Simulation summary

Q: What does DFT-r2SCAN give for B2 GdCu?
A: The shear elastic modulus is 35 GPa and the modulus of elasticity is 90 GPa.

Task: estimate the r²SCAN+rVV10 result for indium selenochloride (InSeCl) [P3m1, No. 156].
Answer: hole effective mass in the heaviest direction 2.35 mₑ, energy separation between the highest and second-highest valence bands at the VBM k-point 0.00 eV, closest approach in energy of the next band to the lowest conduction band in the vicinity of the CBM 3.48 eV, smallest energy separation to the next band among states near the valence band maximum 0.00 eV and mean conduction-band effective mass parallel to the layers 0.19 mₑ

Q: What does r²SCAN+U+rVV10 give for manganous bromide (MnBr2) [P-3m1, No. 164] (remark: or more)?
A: The heaviest principal electron mass is 50 mₑ and the hole effective mass in the heaviest direction is 50 mₑ.

Q: What does DFT-r2SCAN give for Mn3AuN [Pm-3m, No. 221]?
A: The volumetric mass density is 9.63 g/cc, the E_coh per atom is 4.08 eV atom⁻¹ and the Fermi-level density of states is 0.268 per eV per atom.

Q: What does DFT-PBEsol give for CaMgF4 [P4/mmm, No. 123]?
A: The total (electronic + ionic) dielectric constant is 11.5.

Q: What does HSE06+D3 give for Ba3N2O2(OH)4 [P-1, No. 2]?
A: The computed E_gap is 4.62 eV.

Task: estimate the DFT-r2SCAN result for K2Sn2Si2O7 [P-3m1, No. 164].
Answer: enthalpy of formation -2.40 eV atom⁻¹

Task: estimate the optB86b-vdW result for CdI2-type stannic selenide.
Answer: exfoliation energy per unit area 21.2 meV/Å²

Q: What does DFT-r2SCAN give for Ge3TeS2 [Pnma, No. 62]?
A: The ε_inf is 10.52, the lowest optical phonon frequency at Γ is 16 cm^-1 and the highest optical phonon frequency for q → 0 including the nonanalytic term is 318 cm^-1.

Task: estimate the DFT-r2SCAN result for Nb2SiS [P-6m2].
Answer: volumetric mass density 6.31 g/cc, E_coh per atom 5.93 eV atom⁻¹ and Fermi-level density of states 0.224 per eV per atom

Task: estimate the r²SCAN+rVV10 result for orthorhombic cupric selenide.
Answer: enthalpy of formation -0.17 eV atom⁻¹
Experimentally, it has a formation enthalpy of -36.8 kJ/mol (β, 298 K).

Task: estimate the rev-vdW-DF2 result for a 2D sheet of GeSb2S4 (bilayer, 0° twist, S atop Ge).
Answer: interlayer binding energy of the bilayer 0.296 J/m²

Q: What does r²SCAN+rVV10 give for CsAgBrCl [P4/nmm, No. 129]?
A: The enthalpy of formation is -1.39 eV atom⁻¹.

Q: What does r²SCAN+rVV10 give for BiO(IO3) [P21/c]?
A: The volumetric mass density is 7.48 g/cc, the formation energy with respect to competing phases is 7 meV atom⁻¹ and the E_coh per atom is 3.42 eV atom⁻¹.

Q: What does DFT-r2SCAN give for BaPt2AuGe [P4mm]?
A: The enthalpy of formation is -0.67 eV atom⁻¹.

Task: estimate the PBEsol on HSE06 bands + spin-orbit coupling result for diamond cubic elemental silicon.
Answer: one-third of the trace of the electron mobility tensor at 300 K 1479 cm² V⁻¹ s⁻¹ and orientation-averaged mobility of holes at 300 K 551.8 cm² V⁻¹ s⁻¹
When it is measured, the electron mobility is 1450 cm²/(V s) (intrinsic) and the hole mobility is 500 cm²/(V s) (low field).

Q: What does DFT-PBEsol give for δ-HAlO2 [Pmn21, No. 31]?
A: The unit cell dimension a is 2.843 angstrom, the b lattice parameter is 4.183 angstrom, the c-axis lattice parameter is 4.706 angstrom, the volumetric mass density is 3.560 g/cc and the avg. NN distance rNN is 1.363 angstrom.
Experimentally, it has a = 2.832, b = 4.224, c = 4.713 Å (diffraction, on the paper's own axes) and a density of 3.533 g/cm³ (δ).

Q: What does DFT-r2SCAN give for Na2La3O(BO3)3 [Cm, No. 8]?
A: The enthalpy of formation is -3.02 eV atom⁻¹.

Task: estimate the r²SCAN+rVV10 result for CaGeP2S6 [P21, No. 4].
Answer: volume per atom 21.9 Å³ per atom

Q: What does DFT-r2SCAN give for Ni2Sb3Te [R-3, No. 148]?
A: The volume per atom is 20.8 Å³ per atom.

Q: What does DFT-r2SCAN give for ScAlB [P-3m1, No. 164]?
A: The computed E_gap is 0.00 eV.

Task: estimate the r²SCAN+rVV10 with independent particles and HSE06's gap, at 589 nm result for Rb2Ge2O5 [R32, No. 155] (gap: HSE06, wavelength: 589, thickness: 500).
Answer: n at 589 nm (for ħω < direct Eg) 1.61 and refractive-index anisotropy Δn at 589 nm (when below the direct energy gap) 0.031

Task: estimate the DFT-PBEsol result for W substituting for Ta (site 1 of 2) in YScTa2O8 [P2] (1 in 4).
Answer: unit cell dimension a 4.985 angstrom, b lattice parameter 5.589 angstrom, c-axis lattice parameter 5.158 angstrom, ⟨dNN⟩ (dopant site, 6-fold coordination) 1.984 angstrom and change in average atomic volume -1.110 %

Task: estimate the DFT-r2SCAN result for KNa3Al4Si4O16 [I-4, No. 82].
Answer: maximum thickness-extensional electromechanical coupling k_t² 2.5 %, d33,max 5.8 pC/N, maximum longitudinal piezoelectric stress coefficient 0.35 C/m², maximum effective transverse piezoelectric coefficient e31,f 0.50 C/m², piezoelectric voltage coefficient g33 along the direction of its maximum 109.9 mV m/N and highest thin-film figure of merit for energy harvesting (e31,f²/ε) 4.1 GPa